1. BaSb2Te4 (space group #43): r2SCAN+rVV10 magnitude of the Sb quadrupole coupling constant 149 MHz, highest nuclear quadrupole resonance frequency of antimony 42.8 MHz
2. NaPTeO5 (space group #2): the Bethe-Salpeter equation (on r2SCAN's bands) lowest singlet exciton binding energy from the Bethe–Salpeter equation 1.007 eV, E(S1) − E(T1) 590.6 meV, polarization-maximized oscillator strength of the lowest bright excitonic transition 3.9 per nm³, total oscillator strength per unit volume of the lowest-energy bright exciton 1.31 per nm³, offset above S1 of the lowest singlet exciton that is not optically dark 201 meV, energy offset ΔE of the lowest optically bright exciton from the lowest singlet state 201 meV
3. Tm/Ga2AsSb(110) metal-semiconductor junction: r2SCAN interfacial energy -3.14 J/m²
4. thorium rhodium boride (ThRh4B4) (space group #137): r2SCAN N_6d(EF) of Th in states/(eV·Th atom) 0.37, N_5f(EF) of Th in states/(eV·Th atom) 0.12, N_4d(EF) of Rh in states/(eV·Rh atom) 0.40, N_2p(EF) of B in states/(eV·B atom) 0.20
5. Li3LaP2 (space group P-3m1): LDA calculated direct gap Eg,dir 0.719 eV
6. rubidium actinium bismuth sulfide (Rb3Ac2BiS6) (space group #12), Sn_Bi center, at the defect's most favorable μ limit: r2SCAN+rVV10 with HSE06 band edges formation energy in the +1 charge state with the Fermi level at the valence band maximum -0.72 eV, formation energy in the 0 charge state with the Fermi level at the valence band maximum 0.77 eV, formation energy in the -1 charge state with the Fermi level at the valence band maximum 2.39 eV
7. Sc5Si3(10-10) [P6_3/mcm]/CuGaS2(101) [I-42d] interface: r2SCAN+rVV10 with HSE06 band edges (remark: this method failed a lab check: a barrier's change between two metals on one substrate) ΦBn 1.06 eV, ΦBp 1.12 eV
8. In3AlPSb3 (space group #38), using the In3AlAsSb3 cell parameters: r2SCAN (remark: doubtful: the gap is so narrow that the bands may be crossed or inverted) calculated direct gap Eg,dir 0.055 eV
9. Ti-Co-Bi compound Ti8Co2Bi (space group #12): r2SCAN density of states at the Fermi level with spin-orbit coupling 0.81 per eV per atom
10. 1T-TiSe2 (space group P-3m1): revTPSS c33 23.1 GPa, c44 12.4 GPa, c66 43.9 GPa; vs measured: C33 = 39 GPa (trigonal, single crystal, inelastic neutron scattering), C44 = 14.3 GPa, C66 = 39 GPa (trigonal, single crystal, inelastic neutron scattering)
11. bismuth tantalum oxide (BiTaO4) (space group #88): r2SCAN+D3(BJ)-ATM formation energy from the elements -2.4 eV atom⁻¹
12. Zr5GaBi3 (space group P63/mcm): r2SCAN Zr 4d orbital occupancy per atom 3.3, zirconium 4d band centre (filled states only, Fermi level at zero) -2.12 eV, Ga 4s orbital occupancy per atom 1.1, gallium 4s band centre (filled states only, Fermi level at zero) -6.89 eV, Ga 4p orbital occupancy per atom 2.3, gallium 4p band centre (filled states only, Fermi level at zero) -2.71 eV
13. yttrium hafnium oxide (Y2HfO5) (space group #62): r2SCAN (remark: without LO-TO splitting) ω_max(Γ) 753 cm⁻¹
14. Mg3CdS4 (space group P-43m), holes: r2SCAN + SOC maximum power factor per unit relaxation time (PF/τ) at 300 K 27 ×10¹⁰ W/(m K² s), maximum power factor per unit relaxation time (PF/τ) at 600 K 65 ×10¹⁰ W/(m K² s), maximum power factor per unit relaxation time (PF/τ) at 900 K 83 ×10¹⁰ W/(m K² s)
15. mercury iridium oxide (HgIr2O6) (space group #12): r2SCAN absolute local spin moment on Ir including SOC 0.55 Bohr magnetons
16. C16H14Cl2CuN4S2 (space group P21/c): HSE06 magnitude of the largest Cu magnetic moment within atomic spheres 0.64 Bohr magnetons
17. potassium mercury palladium chloride (KHgPdCl6) (space group #5): r2SCAN+rVV10 electron effective mass m* 15.00 m₀
18. scandium bismuth selenide (Sc4Bi3Se) (space group #65): PET-OMAD-S (machine-learned potential) atomic volume 25 Å3/atom
19. Y-Mg-Ag compound Y4MgAg3 (space group #229): PBEsol calculated band gap Eg 0.0 eV
20. gallium ruthenium oxide (GaRuO3) (space group #155): r2SCAN net magnetic moment μ 0.0 μB/atom
21. a-La0.7Be0.3O1.35 gate dielectric on 4H-SiC: r2SCAN with hybrid band edges (remark: a learned potential made the glass; this method failed a lab check: barrier for electrons) conduction band lineup (La0.7Be0.3O1.35 measured from 4H-SiC) 0.758 eV
22. CuNb2O6 (space group Pbcn), Nb 3d core level, reference: niobium, in space group 229: r2SCAN BE relative to the VBM 205.07 eV, ΔBE 2.77 eV, initial-state term of the binding energy shift ΔEB 1.23 eV, screening contribution to ΔEB 1.54 eV
23. barium yttrium fluoride (Ba3Y2F12) (space group #127): r2SCAN shifted to the HSE06 gap ordinary index no at 589 nm (E ⊥ c) 1.54, nc(589 nm) 1.55
24. beta-BiNbO4, positive charge carriers (holes): r2SCAN + SOC S (900 K, doping 1e+18 cm⁻³) 703 μV/K, S (900 K, doping 1e+19 cm⁻³) 504 μV/K, S (900 K, doping 1e+20 cm⁻³) 307 μV/K, S (900 K, doping 1e+21 cm⁻³) 115 μV/K
25. ScSbSe3 (space group R3m), holes: HSE06 + SOC maximum power factor per unit relaxation time (PF/τ) at 300 K 4.3 ×10¹⁰ W/(m K² s), maximum power factor per unit relaxation time (PF/τ) at 600 K 13 ×10¹⁰ W/(m K² s), maximum power factor per unit relaxation time (PF/τ) at 900 K 22 ×10¹⁰ W/(m K² s)
26. calcium cadmium selenide (CaCdSe2) (space group #31): HSE06 calculated band gap Eg 2.6 eV
27. radium strontium iridium oxide (Ra2SrIrO6) (space group #225): r2SCAN net magnetic moment μ 0.0 μB/atom
28. Cu3S2Se (space group #160): PET-OMat-S (machine-learned potential) bulk modulus 78 GPa
29. R-3m RbLaSe2(10-14) on P63mc BeO(11-20): r2SCAN+rVV10 with HSE06 band edges valence band lineup (RbLaSe2 measured from BeO) 3.25 eV, conduction band lineup (RbLaSe2 measured from BeO) -3.48 eV
30. UGeMoO6 (space group P42nm): r2SCAN+U Nv at 300 K 9.6e+20 cm^-3, separation of the two highest valence bands in the VBM spin channel 0.00 eV, depth of the opposite-spin valence-band top below the VBM 1.27 eV
31. Hg2SiSF6 (space group #227): HSE06 calculated band gap Eg 3.9 eV
32. Hf3S4Te2 (space group #12), nanosheet, 2L: r2SCAN+D3(BJ) cleavage energy Ecl 0.3 J/m²